Simulation summary

As2Ru3Ti2 (R3m), electrons
functional: HSE06 with spin–orbit coupling
Seebeck coefficient α for a doping density of 1e+18/cm³ at 600 K: -627 μV/K
Seebeck coefficient α for a doping density of 1e+19/cm³ at 600 K: -431 μV/K
Seebeck coefficient α for a doping density of 1e+20/cm³ at 600 K: -252 μV/K
Seebeck coefficient α for a doping density of 1e+21/cm³ at 600 K: -111 μV/K

Ga (Cmcm)
functional: PET-OMat-S (machine-learned potential)
remark: doubtful: it relaxed to a cell whose proportions differ from the given one's by over 8%; without LO-TO splitting
highest-frequency Γ mode without LO–TO splitting: 169 cm^-1
experiment: Ga (Cmce): highest zone-centre phonon = 246 cm⁻¹ (Raman scattering)

NbPd4Au3 (I4/mmm)
functional: r2SCAN
remark: metallic, and in good metals electrons carry most of the heat
bulk-to-shear modulus ratio: 3.36
compressional wave velocity: 4.15 km s⁻¹
transverse wave speed cT: 1.92 km s⁻¹
vm: 2.16 km s⁻¹
T_Debye: 254 K
minimum phonon thermal conductivity: 0.70 W m⁻¹ K⁻¹

GaVO4 (gallium orthovanadate) (P2/c)
functional: BEEF-vdW
remark: doubtful
hole effective mass (harmonic mean over directions): 1.126 m_e

Ce2NiSe4 (P21/m)
functional: r2SCAN
magnetization M: 0.18 Bohr magnetons per atom

K3CaY3Te7 (P3m1)
functional: HSE06
theoretical Eg: 1.12 eV

AsP2Sr4 (I-42d)
functional: r2SCAN+rVV10
absolute value of the nuclear quadrupole coupling constant of arsenic: 26.3 MHz
maximum arsenic nuclear quadrupole resonance (NQR) frequency: 13.2 MHz
zz component of the P electric-field-gradient tensor in its principal axis system: 1.67 ×10²¹ V/m²
P quadrupolar asymmetry parameter ηQ: 0.73

CuIrZn2 (I4/mmm)
functional: r2SCAN
zz component of the Cu electric-field-gradient tensor in its principal axis system: 4.41 ×10²¹ V/m²
Cu quadrupolar asymmetry parameter ηQ: 0.00
absolute value of the nuclear quadrupole coupling constant of copper: 23.5 MHz
maximum copper nuclear quadrupole resonance (NQR) frequency: 11.7 MHz
zz component of the Zn electric-field-gradient tensor in its principal axis system: -2.09 ×10²¹ V/m²
Zn quadrupolar asymmetry parameter ηQ: 0.00

CHf4N3 (Amm2)
functional: PBEsol
remark: without LO-TO splitting
highest-frequency Γ mode without LO–TO splitting: 635 cm^-1

O4TeZn (P2/c), at a temperature of 300 K
functional: r2SCAN
κph: 6.2 W m⁻¹ K⁻¹
phonon thermal conductivity of the isotopically pure crystal: 6.3 W m⁻¹ K⁻¹
lattice thermal conductivity at a grain size of 100 nm: 4.3 W m⁻¹ K⁻¹
thermal diffusivity due to phonons: 2.2 mm²/s
volumetric heat capacity at constant volume: 2.76 MJ/(m³ K)
Cv-weighted anharmonic phonon linewidth as % of frequency: 1.7

NiRhScSn (F-43m)
functional: r2SCAN
magnetization M: 0.00 Bohr magnetons per atom

Al2Ir3Ti (P4/mmm), 193Ir Mössbauer spectrum
functional: r2SCAN
⟨δ⟩ relative to Ir metal: 0.25 mm/s